First-principles data

Compound & Space group & Case & Theory & Remark & Computed band gap [eV] & experiment \\
\hline
rhombohedral Al$_4$C$_3$ & - & - & HSE06 & - & 2.16 & band gap 2.3 eV (single crystal, optical absorption) \\
W$_3$O$_8$ & Pbam, orthorhombic & - & HSE06 & - & 0.00 & - \\
Li$_4$CuAt$_5$ & R3m, rhombohedral & - & HSE06 & - & 2.47 & - \\
BaB$_3$N$_3$F$_2$ & P321, trigonal & - & HSE06 & - & 5.88 & - \\
Cr$_{11}$Si$_{24}$S & F222, orthorhombic & - & r2SCANh & - & 0.67 & - \\
Cs$_6$BiSbTe$_6$ & R3m, rhombohedral & - & HSE06 & - & 1.71 & - \\
Y$_2$Mo$_{0.25}$Ti$_{1.75}$O$_7$ & Fd$\bar{3}$m, cubic & randomly mixed alloy & HSE06 & - & 1.84 & - \\
Ni6Sn2Si & P-62m & - & HSE06 & - & 0.00 & - \\
SrSmFeO$_4$ & Aem2, orthorhombic & - & r2SCAN+U & 4f levels left out & 2.58 & - \\
CsRb2CaF5 & Immm & - & HSE06 & - & 7.75 & - \\
CmPd$_3$ & Pm$\bar{3}$m, cubic & - & HSE06 & - & 0.00 & - \\
CoAu$_3$In$_3$Sn & Pmm2, orthorhombic & NM calculation & PBEsol & - & 0.00 & - \\
SrZn$_2$As$_2$ & P$\bar{3}$m1, trigonal & - & PBEsol & - & 0.30 & - \\
SbHCl$_6$ & P$\bar{1}$, triclinic & - & HSE06 & - & 3.25 & - \\
TbCoH$_4$ & Cmcm, orthorhombic & - & HSE06 & 4f levels left out & 1.11 & - \\
Mg3Sb2 & P-3m1 & - & HSE06+D3 & - & 0.56 & band gap 0.82 eV (hexagonal) \\
K2MnCl4Br2 & I4/mmm & +2.4% biaxial strain in the (001) plane & LDA & - & 0.67 & - \\
Ca$_3$YPd$_4$ & Im$\bar{3}$m, cubic & - & r²SCAN & - & 0.00 & - \\
MgZn2SSe2 & I-4m2 & +2% biaxial strain in the (100) plane & PBEsol & - & 1.57 & - \\
MnCo$_2$B$_4$ & Immm, orthorhombic & uudd state & PBEsol & - & 0.00 & - \\
CsCeSn$_2$Cl$_8$ & P$\bar{1}$, triclinic & - & HSE06 & - & 4.22 & - \\
HfTiZnCu & P4mm, tetragonal & - & MS2 & - & 0.00 & - \\
Rb$_2$AuCuTe$_2$ & C2/m, monoclinic & - & r²SCAN & - & 1.61 & - \\
Sn4PbSe5 & I4/m & at 2 GPa & PBEsol & - & 0.00 & - \\